According to Boltzmann equation in PET-MAD, on a structure that the potential relaxed and DFT didn't, SnHgAs2 (I-42d) (temperature: 300, grain: 20) (remark: without scattering by electrons) has a MLIP-BTE ⟨κ_lat⟩ at 300 K of 2.69 W/(m K), a BTE-calculated κ_latt in the direction of easiest heat flow at 300 K (ML interatomic potential) of 2.69 W/(m K), a lowest principal lattice thermal conductivity (LTC) at 300 K from a phonon BTE calculation with a machine learning potential (MLP) of 2.69 W/(m K), a ratio of largest to smallest principal lattice thermal conductivity at 300 K from the phonon Boltzmann equation with a machine-learnt potential of 1.00, a mean lattice contribution to the thermal conductivity at 300 K with all elements monoisotopic (Boltzmann equation, machine-learnt potential) of 2.70 W/(m K) and a MLIP lattice thermal conductivity in the a direction at 300 K from the phonon BTE of 2.69 W/(m K).

According to r2SCAN, ZnCoMo (I4mm) has a small-sphere absorption in water over the 400–700 nm range of 9.7 μm²/μm³ and a small-sphere absorption in water over the 700–1350 nm range of 4.2 μm²/μm³.

According to r2SCAN, Ta4InC2P (P-6m2) has a V/N of 14.6 Å³ per atom.

At the r2SCAN + SOC level, Mn2Y2GeSiC (Cm) shows a magnetocrystalline anisotropy constant of 0.086 MJ/m³ and a magneto-crystalline anisotropy energy E_MCA of 0.032 meV per magnetic atom.

At the rev-vdW-DF2 level, Sn2TiS6 (P-31m) shows a V/N of 21.9 Å³ per atom.

At the r2SCAN+rVV10 level, Ti2PTe2 (R-3m) shows an average Bader volume per Ti atom of 10.2 Å^3, an average Bader volume per P atom of 22.4 Å^3 and an average Bader volume per Te atom of 33.9 Å^3.

According to r2SCAN, cubic Na3PSe4 has an average Bader volume per Na atom of 10.3 Å^3, an average Bader volume per P atom of 14.8 Å^3 and an average Bader volume per Se atom of 37.3 Å^3.

At the r2SCAN level, Mg-Ca-Zr glass (36 at.% Ca and 19 at.% Zr, balance Mg) (remark: a learned potential made the glass; the alloy has partly unmixed; this method failed its lab check) shows a total thermal conductivity at 100 K of 2.29 W/(m K), a total thermal conductivity at 150 K of 3.30 W/(m K), a total thermal conductivity at 200 K of 4.28 W/(m K), a total thermal conductivity at 250 K of 5.25 W/(m K), a total thermal conductivity at 400 K of 8.18 W/(m K) and a total thermal conductivity at 500 K of 10.2 W/(m K).

According to r2SCAN, Fe3Ti2Sb2 (R3m) (at 600 K) has a lattice thermal conductivity along the a axis of 5.2 W/(m K), a LTC along the b-axis of 5.2 W/(m K) and a phonon thermal conductivity parallel to c of 4.7 W/(m K).

At the r2SCAN+rVV10 level, SiC4.556 glass (density 2.931 g/cm³) (remark: a learned potential made the glass) shows a Cahill-Watson-Pohl minimum thermal conductivity at T = 300 K of 1.8 W/(m K), a high-temperature minimum thermal conductivity (Cahill model) of 3.6 W/(m K), a longitudinal elastic wave speed of 12.4 km/s and a transverse speed of sound of 7.33 km/s.

Experimentally, LaFeGe3 (I4mm) has a volume of 19.01 Å³/atom (295 K, diffraction). At the r2SCAN level, LaFeGe3 (I4mm) shows a V/N of 19.2 Å³ per atom.

According to r2SCAN, Ga4NiBa (Pmma) has an Im ε_inter at ħω = 0.5 eV of 42, an Im ε_inter at ħω = 0.75 eV of 28, an Im ε_inter at ħω = 1 eV of 30, an Im ε_inter at ħω = 1.25 eV of 29, an Im ε_inter at ħω = 1.5 eV of 27 and an Im ε_inter at ħω = 2 eV of 23.

According to r2SCAN+rVV10, CeSr2I6 (C2/m) has a net magnetization of 0.22 μB/atom.

At the r2SCAN level, a complex of a zinc vacancy defect and a zinc vacancy defect (Vac(Zn)–Vac(Zn)) in ZnSe (remark: v_Zn–v_Zn can rearrange into a lower defect) shows a pairing energy (positive = bound) for (Vac(Zn)-Vac(Zn))^2- formed from Vac(Zn)^- + Vac(Zn)^- of 0.20 eV, a pairing energy (positive = bound) for (Vac(Zn)-Vac(Zn))^3- formed from Vac(Zn)^2- + Vac(Zn)^- of -0.32 eV and a pairing energy (positive = bound) for (Vac(Zn)-Vac(Zn))^4- formed from Vac(Zn)^2- + Vac(Zn)^2- of -1.70 eV.

According to OFR2, ScNa3O3 (Pm-3m) has an electron effective mass of 0.40 m₀.

According to r2SCAN, AlCuP2Se6 (R3) has a Kurtz–Perry effective second-harmonic generation coefficient d_KP of 24.4 pm/V, a largest nonlinear optical coefficient d with fundamental and second harmonic polarised in the same direction of 35.5 pm/V and a Miller's delta of 0.073 pm/V.

According to r2SCAN, D019 Co3Mo (P63/mmc) has an Im ε_inter at ħω = 0.5 eV of 54, an Im ε_inter at ħω = 0.75 eV of 62, an Im ε_inter at ħω = 1 eV of 67, an Im ε_inter at ħω = 1.25 eV of 60, an Im ε_inter at ħω = 1.5 eV of 61 and an Im ε_inter at ħω = 2 eV of 48.

At the r2SCAN level, Ga4B3P7 (R3) shows an electron effective mass of 0.32 m₀.

According to r2SCAN shifted to the HSE06 gap + SOC, CdBeTe2 (P-4m2) has a calculated blueshift of the absorption onset from the bandgap of 0.32 eV, a photon energy at which the direct absorption coefficient reaches 10 μm⁻¹ of 3.16 eV, a 589 nm absorption coefficient due to k-conserving transitions of 0.00 per μm and an ideal solar conversion efficiency of a 0.5 micron thick PV cell without phonon-assisted absorption of 12.9 %.

According to r2SCAN+rVV10, Si3S7 (P1) has a ΔE_f of -0.66 eV per atom.

According to BEEF-vdW, AlAgMg2Te4 (I-42m) has a θ_D from elastic constants of 182.9 K.

At the r2SCAN level, GaV2Ti (Ama2) shows a bulk modulus B_0 of 125 GPa.

At the r2SCAN level, GaAg2BS4 (I-4) shows a slope of the VB edge energy vs. temperature at T = 300 K in a fixed cell of 0.10 meV/K, a ZPR_v at fixed lattice constants of 47 meV and a VBM renormalization at 300 K without thermal expansion of 61 meV.

At the r2SCAN+rVV10 level, CdCuLaAs2 (P3m1) shows a D_calc of 6.76 g/cm³, a decomposition energy (negative if stable) of 28 meV per atom and an E_coh of 3.96 eV per atom.